[r2SCAN with HSE06 band edges] nordenskiöldine (CaSn(BO3)2), F_O, in the growth limit that most favours this defect: formation energy with Fermi level at valence band top (charge +1) = -2.00 eV, formation energy with Fermi level at valence band top (charge 0) = 2.52 eV, formation energy with Fermi level at valence band top (charge -1) = 6.74 eV
[GW (G₀W₀@r2SCAN)] TlReO4 (I41/a), start: r²SCAN: theoretical band gap = 5.06 eV
[HSE06] C5H4N2O7U (P21/c): theoretical band gap = 4.22 eV
[r2SCAN+D4] Ag1 Al1 Se2 (Ibam): hole mass (harmonic mean over directions) = 1.116 m_e
[HSE06] Cl8 K1 Np1 Tl2 (P2/m): theoretical band gap = 0.45 eV
[HSE06] MgO (Fm-3m), Ga on Mg's site next to interstitial H (remark: shallow levels aren't counted): highest stable charge = 2 e, lowest stable charge = -2 e
[r2SCAN with HSE06 band edges] Na2LuMoO4(PO4) (Ibca), Ho on Na's site (remark: further charges may be stable): unpaired electrons outside 4f shells (charge +2) = 0.00, unpaired electrons outside 4f shells (charge +1) = 1, unpaired electrons outside 4f shells (charge 0) = 2
[r²SCAN] O12 Pb3 Sr4 Zr1 (P-1): density = 7.191 g/cm³, mean distance to the nearest neighbour = 2.208 Å, lattice constant a = 5.850 Å, lattice constant b = 5.957 Å, lattice constant c = 8.317 Å, mean distance from Zr to its 6 nearest neighbours = 2.103 Å
[r²SCAN] Ag1 Lu1 Pb1 (P-62m): wavelength (dip in reflectance) = 660 nm, reflectance (dip in reflectance) = 50 %
[r2SCAN+rVV10] rutile IrO2 (110) grown on hexagonal La (0001): work of separation = 5.38 J/m², shortest distance across = 2.29 Å, contact potential = 2.78 eV
[PBEsol] Ni1 Pt1 (R-3m), +2.25% (10-10) biaxial strain, out-of-plane dimension fixed: lowest optical phonon at the zone centre (negative if imaginary) = 119.2 cm⁻¹
[r²SCAN] LaInTeO6 (P312): field gradient Vzz (La) = -6.83 ×10²¹ V/m², field gradient's asymmetry (La) = 0.00, quadrupole coupling size (La) = 34.0 MHz, highest NQR line (La) = 7.29 MHz, field gradient Vzz (In) = 6.82 ×10²¹ V/m², field gradient's asymmetry (In) = 0.00
[HSE06 + SOC] Ag2 In2 Se3 Te1 (C2), conduction electrons: highest power factor over relaxation time (300 K) = 1.2 ×10¹⁰ W/(m K² s), highest power factor over relaxation time (600 K) = 3.2 ×10¹⁰ W/(m K² s), highest power factor over relaxation time (900 K) = 5.8 ×10¹⁰ W/(m K² s)
[r²SCAN] In2 Mg8 Pd1 (I4/mmm): interband ε2 (0.5 eV) = 87, interband ε2 (0.75 eV) = 60, interband ε2 (1 eV) = 51, interband ε2 (1.25 eV) = 55, interband ε2 (1.5 eV) = 50, interband ε2 (2 eV) = 26
[HSE06] Ga1 O4 Ta1 (C2/m): theoretical least direct gap = 6.13 eV, theoretical band gap with spin-orbit coupling = 5.82 eV; vs measured: Ga1 O4 Ta1 (P2/c): band gap 4.61 eV (powder, diffuse reflectance)
[r2SCAN+rVV10] Se1 Te1 Zn2 (Cm): electron density of states mass = 0.12 m_e, effective density of conduction states at 300 K = 1.1e+18 per cm³, distance to the next conduction band = 0.65 eV, hole mass = 0.40 m_e, hole density of states mass = 0.78 m_e, effective density of valence states at 300 K = 1.7e+19 per cm³
[r²SCAN] Ba1 O6 Pd1 Te1 (P312): largest Pockels coefficient = 1.23 pm/V, largest n3r = 13.1 pm/V, largest n3r over the permittivity along the field = 1.15 pm/V
[r²SCAN] Rb2NiSe3 (Cmcm): density = 4.28 g/cm³, energy above competing phases = 7 meV/atom, cohesive energy = 3.17 eV/atom
[PBEsol] Ti3ZnC2 MAX phase, Vac_C^{×}, 48-atom host supercell, chemical potentials taken from the elemental phases: defect formation energy = 2.40 eV
[r²SCAN] Cu1 O1 Zr6 (P-1): interband ε2 (3 eV) = 15, interband ε2 (5 eV) = 7.9
[r²SCAN] Cr1 Cu1 Ge1 S4 (Imma): mean electron mass = 0.72 m_e
[HSE06] Cu1 Na1 O4 P1 (P21/c): sizes of the largest moments within atomic spheres (Cu) = 0.80 μB
[r2SCAN+U+rVV10] I6 Pa1 Ti1 (P-31m): mean Bader basin volume (Pa) = 22.2 Å³, mean Bader basin volume (Ti) = 13.3 Å³, mean Bader basin volume (I) = 48.8 Å³
[r2SCAN+U] Mg1 O6 V3 (P1): largest atomic moment = 1.47 μB, magnetisation = 0.52 T, lead of parallel spins over the best other order = 2 meV per magnetic atom
[PBEsol] HfTa3C2N2 (P3m1): lowest optical phonon at the zone centre (negative if imaginary) = 75.69 cm⁻¹, resistivity from phonons at 300 K (in the basal plane) = 41.69 μΩ cm, resistivity from phonons at 300 K (along c) = 51.70 μΩ cm, electron-phonon coupling constant λ = 0.747, electrons' mean free path at 300 K = 3.164 nm
[r²SCAN] O1 Zn1 (I4/m), (110) slab, 17.4 Å thick layer: surface ionization energy = 6.02 eV; vs measured: O1 Zn1 (P63mc): surface ionisation energy 7.82 eV (photoemission threshold)
[r²SCAN] Ni2Rh2Zn3 (C2/m): absorption of a small sphere in water (400 to 700 nm) = 19 μm²/μm³, absorption of a small sphere in water (700 to 1350 nm) = 4.2 μm²/μm³
[PET-OMAD-S (machine-learned potential)] Ga1 In1 Sb2 (P3m1) (remark: without LO-TO splitting): top optical phonon = 197 cm-1
[r²SCAN] Ga1 Ge1 Pt4 (P4/mmm): states at the Fermi level per eV per atom of its element (Pt 5d) = 0.092, states at the Fermi level per eV per atom of its element (Ga 4s) = 0.031, states at the Fermi level per eV per atom of its element (Ga 4p) = 0.11, states at the Fermi level per eV per atom of its element (Ge 4s) = 0.022, states at the Fermi level per eV per atom of its element (Ge 4p) = 0.16
[PET-OMat-S (machine-learned potential)] β-Ag2CdI4 (I-42m), under biaxial strain of +1.2% in the (100) plane: energy relative to the unstrained cell = 0.395 meV/atom, mean in-plane stress, positive in tension = 0.139 GPa
[r2SCAN+U+rVV10] F12 Mn1 V2 (R-3): barrier to sliding = 1.46 meV/Å², barrier to sliding, at the harder gap if there are two = 1.46 meV/Å²
[r2SCAN+rVV10] bilayer CoI2 (remark: this method failed a lab check: normal stiffness): normal stiffness = 37.8 GPa/nm